DFT results

formula & space group & system & method & remark & result & lab value \\
\hline
Fr$_{2}$BaSrF$_{6}$ & No. 225 & (111) in-plane biaxial strain of +2%, no out-of-plane cell relaxation & HISS & without LO-TO splitting & highest phonon wavenumber at q = 0 (without LO–TO splitting) 401 cm^-1 & - \\
CoNiCuAl$_{2}$ & No. 156 & sheared by +3% between the [0001] and [1-100] axes & PET-OMat-S (machine-learned potential) & - & energy difference ΔE with respect to the unstrained lattice 1.658 meV/atom; stress in shear 1.339 GPa & - \\
GaCr2V2Se8 & Imm2 & - & r2SCAN & - & electric field gradient V$_{zz}$ at Ga 0.26 ×10²¹ V/m²; (V$_{xx}$ − V$_{yy}$)/V$_{zz}$ at the Ga site 0.23; abs(C$_{Q}$) for Ga 1.08 MHz; max. NQR freq. (Ga) 0.544 MHz; electric field gradient V$_{zz}$ at Cr 1.20 ×10²¹ V/m²; (V$_{xx}$ − V$_{yy}$)/V$_{zz}$ at the Cr site 0.46 & - \\
In$_{2}$Pb & No. 225 & - & LDA & - & volume 30.4 Å³/atom & - \\
TiCl$_{3}$ & No. 12 & - & r2SCAN+U+rVV10 & - & ΔH$_{f}$ -1.90 eV atom⁻¹ & TiCl3 (phase not stated): formation enthalpy -1.868 eV/atom (298 K, reduction equilibria) \\
KRaVS4 & P21/m & - & r2SCAN+rVV10 shifted to the HSE06 gap & - & principal refractive index at 589 nm (axis inclined 31° to c) 2.40; refractive index at 589 nm in a direction 13° from the a axis 2.53; RI at 589 nm (along b) 2.57 & - \\
Cs$_{3}$Sb$_{2}$Br$_{9}$ & No. 164 & temperature: 300, bands: hse06, carriers: holes, doping: 19 & AMSET (r2SCAN's bands fitted to HSE06's, with spin-orbit coupling) & - & AMSET hole drift mobility at T = 300 K 5 cm²/Vs; hole mobility μ$_{h}$ at 300 K along the second-highest-mobility axis (AMSET) 2 cm²/Vs; fraction of hole scattering due to polar phonons in the pure crystal at 300 K 99 %; intrinsic hole–polar-phonon scattering rate at 300 K 386.9 per ps; hole drift mobility μ computed using AMSET at a carrier density of 10¹⁹ cm⁻³ and 300 K 13 cm²/Vs; electrical conductivity σ computed with AMSET for 10¹⁹ cm⁻³ hole doping at 300 K 21 S/cm & - \\
BaHfN$_{2}$ & No. 129 & single Ba ↔ Hf site swap, charge: 0 & r2SCAN & - & energy required to interchange two atoms on nearby lattice sites 3.20 eV & - \\
Na5US5 & C2/m, No. 12 & - & r2SCAN & - & volume 24.4 Å³/atom & - \\
NiCo$_{3}$As$_{3}$S$_{5}$ & No. 146 & - & r2SCAN & - & ΔH$_{f}$ -0.42 eV atom⁻¹ & - \\
Ti$_{7}$CrAl$_{4}$N$_{4}$ & No. 186 & double counting: following, bands: pbesol, kelvin: 600 & PBEsol+DMFT at 600 K & - & smaller of the magnetic-ion shares of the valence and conduction band edge states in DMFT, taken as 0 when no gap exists or a wide band sets it 0.00 % & - \\
Sc$_{3}$Ga$_{3}$WO$_{12}$ & No. 146 & - & G0W0+BSE & - & binding energy of the lowest Q = 0 exciton 1.024 eV; lowest bright exciton energy 4.743 eV; index of refraction at 589 nm (excitons included) 2.250 & - \\
Ca$_{3}$MgO$_{4}$ & No. 65 & - & HSE06 & - & calculated energy gap 5.61 eV & - \\
Ca$_{2}$ZnAl$_{2}$ & No. 12 & - & r2SCAN & - & plasma energy 3.64 eV; root-mean-square Fermi velocity 4.47 ×10⁵ m/s; interconnect figure of merit ρλ 18.0 ×10⁻¹⁶ Ω m²; minimum unscreened plasma frequency 2.93 eV; Drude plasma energy (maximum over directions) 4.26 eV; figure of merit ρλ along the optimal transport axis 13.6 ×10⁻¹⁶ Ω m² & - \\
Gd5Si3 & P63/mcm & - & vdW-DF2 & - & lattice parameter along the a axis 8.701 Å; unit-cell parameter c 6.663 Å & a = 8.513, c = 6.421 Å (diffraction) \\
TeOF$_{2}$ & No. 4 & electron carriers & r2SCAN with spin–orbit coupling & - & maximum power factor divided by relaxation time at 300 K 5.8 ×10¹⁰ W/(m K² s); maximum power factor divided by relaxation time at 600 K 12 ×10¹⁰ W/(m K² s); maximum power factor divided by relaxation time at 900 K 16 ×10¹⁰ W/(m K² s) & - \\
K$_{2}$LiAlBi$_{2}$ & No. 72 & - & r2SCAN+rVV10 & - & electron effective mass 0.65 m0 & - \\
SiN$_{2}$ & No. 205 & - & LDA & without LO-TO splitting & highest phonon wavenumber at q = 0 (without LO–TO splitting) 1046 cm^-1 & - \\
Rb$_{2}$AgI$_{3}$ & No. 62 & - & r2SCAN+rVV10 and r2SCAN & - & Frohlich constant for electrons 2.22; electron polaron binding energy E$_{p}$ 30 meV; polaronic electron mass 0.50 m0; valence-band Fröhlich constant 7.72; average longitudinal optical (LO) phonon energy 13 meV & - \\
Ag2Ga2Te3Se & C2 & interstitial H, in the growth that favours it most & r2SCAN+rVV10 with HSE06 band edges & - & formation energy (E$_{F}$ = E$_{g}$/2) 1.73 eV & - \\
Cu$_{3}$PSe$_{3}$S & No. 8 & - & Boltzmann equation in r2SCAN & - & off-diagonal fraction κ$_{OD}$/κ$_{L}$ at 300 K (BTE, r2SCAN) 3.86 %; ratio of largest to smallest principal lattice thermal conductivity at 300 K from the phonon Boltzmann equation at the r²SCAN level 1.22; minimum over directions of the lattice thermal conductivity κ$_{l}$ at 300 K from r2SCAN Boltzmann transport 2.58 W m⁻¹ K⁻¹; mean ratio of phonon line width to phonon frequency at 300 K (DFT-BTE, r2SCAN) 4.04 %; Tr(κ$_{L}$)/3 at 300 K from DFT (r2SCAN) and the Boltzmann transport equation 2.87 W m⁻¹ K⁻¹ & - \\
Pd$_{2}$In$_{2}$Bi & No. 127 & - & r2SCAN & - & mean Bader basin volume V$_{Bader}$ of Pd 19.9 Å³; mean Bader basin volume V$_{Bader}$ of In 18.2 Å³; mean Bader basin volume V$_{Bader}$ of Bi 25.7 Å³ & - \\
Ca3Ag3Sb2P & P-62m & - & r2SCAN & - & ΔH$_{f}$ -0.80 eV atom⁻¹ & - \\
LiMnAs$_{2}$O$_{7}$ & No. 1 & - & r2SCAN+U & - & ΔH$_{f}$ -1.73 eV atom⁻¹ & - \\
LaMnSi$_{2}$ & No. 63 & - & r2SCAN & - & largest site-resolved magnetic moment 3.50 μ_B; saturation magnetic polarisation J$_{s}$ 0.00 T; abs(P(E$_{F}$)) 0.00 %; FM stabilisation energy against the most favourable competing order -81 meV per magnetic atom & ordered moment 2.07 μB (for Mn, 2 K, neutron powder diffraction), saturation moment per atom 0.45 μB (powder, 4.2 K, magnetisation extrapolated to infinite field) \\
Zn$_{4}$S$_{2}$SeTe & No. 82 & - & PBEsol & - & frequency of the lowest Γ-point optical mode (negative values denote imaginary frequencies) 70.10 cm^-1; average ε$_{∞}$ 7.265; Tr(κ$_{L}$)/3 at 300 K 13.32 W m⁻¹ K⁻¹; κ$_{L}$ perpendicular to c at 300 K 13.24 W m⁻¹ K⁻¹; c-axis κ$_{lat}$ at 300 K 13.48 W m⁻¹ K⁻¹; isotopically pure lattice thermal conductivity κ$_{pure}$ at 300 K, averaged over x, y and z 14.05 W m⁻¹ K⁻¹ & - \\
Zr$_{3}$Pt$_{3}$ZnAl$_{2}$ & No. 38 & - & r2SCAN & - & orbital-resolved DOS at E$_{F}$ for Zr 4d (eV⁻¹ per Zr atom) 0.81; orbital-resolved DOS at E$_{F}$ for Pt 5d (eV⁻¹ per Pt atom) 0.19; orbital-resolved DOS at E$_{F}$ for Zn 3d (eV⁻¹ per Zn atom) 0.008; orbital-resolved DOS at E$_{F}$ for Al 3p (eV⁻¹ per Al atom) 0.41 & - \\
trigonal CaMg$_{2}$Sb$_{2}$(0001)/tetragonal BaSrTi$_{2}$O$_{6}$(110) [perovskite (100)] & - & - & r2SCAN+rVV10 with HSE06 band edges & - & barrier height for holes going from the film to the substrate 3.42 eV; barrier height for electrons going from the substrate to the film 1.29 eV & - \\
glaserite-type K$_{3}$Na(SeO$_{4}$)$_{2}$ & No. 164 & mobile holes (h⁺) & HSE06 with spin–orbit coupling & The holes are so heavy that they may hop rather than move in bands, which the calculation assumes & maximum power factor divided by relaxation time at 300 K 17 ×10¹⁰ W/(m K² s); maximum power factor divided by relaxation time at 600 K 19 ×10¹⁰ W/(m K² s); maximum power factor divided by relaxation time at 900 K 18 ×10¹⁰ W/(m K² s) & - \\
Ni$_{4}$Be$_{2}$Zn & No. 107 & - & PBEsol & - & volume 9.7 Å³/atom & - \\
PtAu$_{2}$O$_{5}$ & No. 74 & treated as non-magnetic & r2SCAN & - & volumetric mass density 9.47 g/cm³; cohesive energy E$_{c}$ 3.56 eV atom⁻¹; total density of states (TDOS) at E$_{F}$ 0.453 per eV per atom & - \\
RbBaScSi$_{3}$O$_{9}$ & No. 14 & point defect Al$_\text{Si}$, reduced coordinates (0.25, 0.75, 0.82), position 4e & r2SCAN with HSE06 band edges & further charges may be stable & trap level E$_{t}$ − E$_{v}$ (0/−1) 1.87 eV; trap depth E$_{c}$ − E$_{t}$ (0/−1) 4.63 eV & - \\